As measured, Li6TeO6 (R-3) has a volume of 9.70 Å³/atom (diffraction). r2SCAN predicts that Li$_6$TeO$_6$ (space group R$\bar{3}$, no. 148) has a volume of 9.6 Å³/atom.

PET-OMat-S (machine-learned potential) gives Fe$_3$GaN (space group Cmcm, no. 63) ((001) biaxial strain, ε = +1.5%) a volume of 10.9 Å³/atom.